{"formula": "PdBiSb", "sg": "No. 31", "xc": "r2SCAN+rVV10", "plasma frequency ωp [eV]": 5.06, "r.m.s. Fermi speed [×10⁵ m/s]": 7.69, "ρλ [×10⁻¹⁶ Ω m²]": 15.3, "smallest intraband plasma frequency [eV]": 4.72, "ħω_p (max) [eV]": 5.36, "product of bulk resistivity and mean free path (ρ0λ) along the optimal axis [×10⁻¹⁶ Ω m²]": 13.6}
{"formula": "amorphous C76H24 at 2.705 g/cm³", "xc": "r2SCAN+rVV10", "remark": "a learned potential made the glass", "elastic modulus (E) [GPa]": 488, "average CN": 3.60, "average bond length [Å]": 1.500, "formation energy [eV atom⁻¹]": 0.391, "pressure [GPa]": 19}
{"formula": "RbKNp2Cl8", "sg": "P-1", "xc": "r2SCAN+U", "formation energy relative to the convex hull [meV/atom]": 89, "volumetric mass density [g cm⁻³]": 3.46}
{"formula": "LaIrPdSn2", "sg": "No. 11", "xc": "r²SCAN", "width of the photon-energy range with hyperbolic dispersion [eV]": 0.00, "mean ε2 over 800–2500 nm (interband only, no Drude term)": 39}
{"formula": "ZrNiIr", "sg": "No. 194", "case": "(10-12) facet, no spin", "xc": "r²SCAN", "vacuum work function [eV]": 4.3}
{"formula": "Cs4La3YO8", "sg": "No. 166", "xc": "r²SCAN", "V/N [Å³ per atom]": 21}
{"formula": "Ba3P2O", "sg": "No. 55", "xc": "r2SCAN+rVV10", "n-type DOS effective mass [mₑ]": 1.7, "Nc at 300 K [per cm³]": 5.5e+19, "energy distance from the lowest conduction band to the next [eV]": 0.03, "hole effective mass mp* [mₑ]": 0.66, "DOS effective mass m*_DOS (holes) [mₑ]": 1.2, "effective density of states for holes at T = 300 K [per cm³]": 3.1e+19}
{"formula": "LaPdGa6", "sg": "P4/mmm", "xc": "r²SCAN", "a-axis plasma energy [eV]": 5.2, "Drude plasma energy ħω_p in the c direction [eV]": 3.5}
{"formula": "Ni3GaSn5", "sg": "No. 12", "xc": "r²SCAN", "worst-axis ρ0λ [×10⁻¹⁶ Ω m²]": 26.9}
{"formula": "InN", "sg": "No. 187", "xc": "MS2", "electronic density of states near the Fermi level (within about 0.2 eV) [states/eV per atom]": 0.125}
{"formula": "Hf2CrIn", "sg": "No. 123", "case": "Sn substituting for In, 1 in 8", "xc": "r²SCAN", "a-axis length [Å]": 3.332, "lattice parameter c [Å]": 6.823, "mean dopant–neighbour distance over the 14 closest atoms [Å]": 3.187, "per-atom volume change ΔV/V0 [%]": -0.146}
{"formula": "Ti2CrPd9", "sg": "P4/mmm", "xc": "r²SCAN", "mean Ti Bader volume [Å³]": 9.5, "mean Cr Bader volume [Å³]": 11.2, "mean Pd Bader volume [Å³]": 16.4}
{"formula": "ordered Hg0.25Zn0.75S0.5Se0.5", "sg": "No. 160", "case": "+2% biaxial strain in the (0001) plane, other dimensions held", "xc": "LMBJ", "calculated Eg [eV]": 1.4}
{"formula": "monoclinic AlGa3N4(010) [wurtzite (11-20)] deposited on B1 KI(110)", "xc": "r2SCAN+rVV10", "separation work [J m-2]": 0.359, "minimum distance across the interface d_min [Å]": 2.80, "interfacial dipole energy [eV]": 1.14}
{"formula": "NaMnF3", "sg": "No. 161", "xc": "r2SCAN+U", "average on-site plus induced spin moment μs per Mn [Bohr magnetons]": 5}
{"formula": "ψ-Au3In2", "xc": "r²SCAN", "volumetric mass density [g cm⁻³]": 12.86, "energy relative to competing phases [meV/atom]": 6, "energy of cohesion [eV atom⁻¹]": 3.23, "density of states at the Fermi level [per eV per atom]": 0.26}
{"formula": "Li6ZnV3O3H6F23", "sg": "No. 146", "case": "start: r²SCAN", "xc": "GW (G0W0@r2SCAN)", "calculated Eg [eV]": 9.2}
{"formula": "ScHfInAl", "sg": "P4mm", "xc": "r²SCAN", "ratio of absorption cross-section to particle volume for a small sphere suspended in water at wavelengths of 400 to 700 nm [μm²/μm³]": 15, "ratio of absorption cross-section to particle volume for a small sphere suspended in water at wavelengths of 700 to 1350 nm [μm²/μm³]": 6.3}
{"formula": "BaCu4O5", "sg": "No. 12", "xc": "r²SCAN", "ΔEf [eV atom⁻¹]": -1.2}
{"formula": "Zr2TiIr3", "sg": "No. 71", "xc": "r²SCAN", "ratio of absorption cross-section to particle volume for a small sphere suspended in water at wavelengths of 400 to 700 nm [μm²/μm³]": 9.4, "ratio of absorption cross-section to particle volume for a small sphere suspended in water at wavelengths of 700 to 1350 nm [μm²/μm³]": 4.1}
{"formula": "NaMnTiS4", "sg": "No. 10", "xc": "r²SCAN", "N_3d(EF) of Mn in states/(eV·Mn atom)": 0.30, "N_3d(EF) of Ti in states/(eV·Ti atom)": 0.33, "N_3p(EF) of S in states/(eV·S atom)": 0.15}
{"formula": "Y6NiSb2", "sg": "No. 189", "xc": "r2SCAN+rVV10", "plasma frequency ωp [eV]": 2.22, "r.m.s. Fermi speed [×10⁵ m/s]": 3.00, "ρλ [×10⁻¹⁶ Ω m²]": 32.0, "smallest intraband plasma frequency [eV]": 1.38, "ħω_p (max) [eV]": 3.32, "product of bulk resistivity and mean free path (ρ0λ) along the optimal axis [×10⁻¹⁶ Ω m²]": 15.0}
{"formula": "Ba2InO3F", "sg": "P4/nmm", "xc": "LAK", "remark": "doubtful: it includes the strain energy of another functional's geometry", "ΔEf [eV atom⁻¹]": -2.9}
{"formula": "Hf2AlN", "sg": "No. 166", "xc": "r²SCAN", "plasma frequency ωp [eV]": 4.46, "r.m.s. Fermi speed [×10⁵ m/s]": 6.08, "ρλ [×10⁻¹⁶ Ω m²]": 15.7, "smallest intraband plasma frequency [eV]": 4.45, "ħω_p (max) [eV]": 4.47, "product of bulk resistivity and mean free path (ρ0λ) along the optimal axis [×10⁻¹⁶ Ω m²]": 15.1}
{"formula": "ordered V2Sn0.5Ge0.5C", "sg": "No. 187", "xc": "r²SCAN", "plasma frequency ωp [eV]": 3.86, "r.m.s. Fermi speed [×10⁵ m/s]": 3.55, "ρλ [×10⁻¹⁶ Ω m²]": 12.8, "smallest intraband plasma frequency [eV]": 2.47, "ħω_p (max) [eV]": 4.40, "product of bulk resistivity and mean free path (ρ0λ) along the optimal axis [×10⁻¹⁶ Ω m²]": 9.85}
{"formula": "Sr5CaO6", "sg": "C2/m", "case": "at 300 K", "xc": "r²SCAN", "lattice thermal conductivity along the a axis within a single 100 nm grain [W/m-K]": 3.8, "lattice contribution to the thermal conductivity along b within one grain of size 100 nm [W/m-K]": 3.7, "lattice thermal conductivity along the c axis within a single 100 nm grain [W/m-K]": 3.7}
{"formula": "Hf2Pd2GaSb", "sg": "No. 122", "xc": "r²SCAN", "conduction-band Fröhlich electron–phonon coupling constant": 0.186, "stabilisation energy of the electron polaron [meV]": 4.6, "effective mass of the electron polaron [mₑ]": 0.58, "hole Fröhlich parameter αh": 0.221, "hole polaron stabilization energy [meV]": 5.4}
{"formula": "AcBr3", "sg": "No. 176", "measured": "volume = 33.06 Å³/atom (diffraction)", "xc": "r2SCAN+rVV10", "V/N [Å³ per atom]": 33}
{"formula": "Rb3Tl2InI6", "sg": "No. 12", "xc": "r2SCAN+rVV10", "formation energy relative to the convex hull [meV/atom]": 27, "energy of cohesion [eV atom⁻¹]": 2.70, "volumetric mass density [g cm⁻³]": 4.71, "formation energy with SOC [eV atom⁻¹]": -1.117}
{"formula": "Pa(SO4)2I", "sg": "No. 164", "xc": "r2SCAN shifted to the HSE06 gap + SOC", "threshold energy for direct absorption of 10 per micrometer [eV]": 1.62, "theoretical maximum power conversion efficiency of a 0.5 μm thick solar cell from direct absorption [%]": 31.6}
{"formula": "zircon-type HfSiO4", "measured": "linear thermal expansion coefficient = 3.6 10⁻⁶/K (298 to 1573 K, XRD)", "xc": "r²SCAN", "average linear thermal expansivity at T = 300 K [×10⁻⁶ K⁻¹]": 2.8, "mean coefficient of linear thermal expansion from 300 to 1000 K [×10⁻⁶ K⁻¹]": 3.9, "mean linear CTE at 300 K (full QHA) [×10⁻⁶ K⁻¹]": 2.9, "average Gruneisen parameter at 300 K": 0.76, "(∂P/∂T)_V at 300 K [MPa/K]": 1.9, "zero-point lattice expansion ΔV/V [% of volume]": 0.55}
{"formula": "Cs2WCl4F2", "sg": "No. 12", "xc": "r2SCAN+U+rVV10", "formation energy relative to the convex hull [meV/atom]": 11, "volumetric mass density [g cm⁻³]": 4.40}